monoclinic Ag2La4S in #12 by r²SCAN (remark: metallic, and in good metals electrons carry most of the heat) → bulk over shear modulus 2.81, longitudinal sound speed 3.41 km/s, transverse sound speed 1.68 km/s, mean sound speed 1.88 km/s, Debye temperature 180 K, minimum lattice thermal conductivity 0.39 W/(m K)
orthorhombic Th2YH6 in #71 by PBEsol → volume 13 Å³/atom
crystalline Zr3ScC4 on a-Al2O3, interfacial oxygen 7 nm⁻² by r²SCAN (remark: a learned potential made the glass) → work function of the parted electrode 4.699 eV
film of pentavanadium trisilicide on InAlAs2(001) by r²SCAN → interface energy 1.28 J/m²
rhombohedral TaBiBa2O6, under an applied pressure of 6 GPa by vdW-DF-cx → theoretical band gap 2.4 eV; vs experimental value: TaBiBa2O6 (R-3): band gap = 3.2 eV (film, 40 nm, optical absorption)
orthorhombic SnCu2Se2S in #36, conduction-band electrons by HSE06+SOC → highest power factor over relaxation time (300 K) 3.5 ×10¹⁰ W/(m K² s), highest power factor over relaxation time (600 K) 14 ×10¹⁰ W/(m K² s), highest power factor over relaxation time (900 K) 23 ×10¹⁰ W/(m K² s)
monoclinic ordered LaI0.5Cl2.5 in #6 by r²SCAN+rVV10 → energy above hull 21 meV/atom, cohesive energy 4.73 eV/atom, density 4.29 g/cm³, formation energy with spin-orbit coupling -2.668 eV/atom
Sr2YbMgSi2O8 in P21/c by r²SCAN → shear modulus 60 GPa, Young's modulus 153 GPa